Simulation summary

Within PET-MAD-S 1.6 (machine-learned potential), RaAgSF in P4/nmm (-1.5% uniaxial strain along [001]) is found to have a volume per atom of 23 Å3/atom.

Within PET-OMat-S (machine-learned potential), GaBiSbInO6 in R3, no. 146 (P = 2 GPa) is found to have a volume per atom of 14 Å3/atom.

Within EAM (force field), TaW in Pmm2, no. 25 is found to have a volume per atom of 17 Å3/atom.

Within r2SCAN meta-GGA, Sr2CdIrO6 in P21/c is found to have a volume per atom of 14 Å3/atom.

Within r2SCAN meta-GGA, Ge3SiC2 in P1 (at 5 GPa) is found to have a volume per atom of 14 Å3/atom.

eta2-AlCu (under biaxial strain of +0.75% in the (001) plane) was studied in PET-OMat-S (machine-learned potential), where its volume per atom equals 14 Å3/atom. In experiments on unstrained AlCu (C2/m), the volume is 14.03 Å³/atom (diffraction).

La2Cr2B3 in P-42m was studied in r2SCAN meta-GGA, where its volume per atom equals 19 Å3/atom.

Within PET-OMAD-S (machine-learned potential), Hf4C in Pm-3m, no. 221 is found to have a volume per atom of 18 Å3/atom.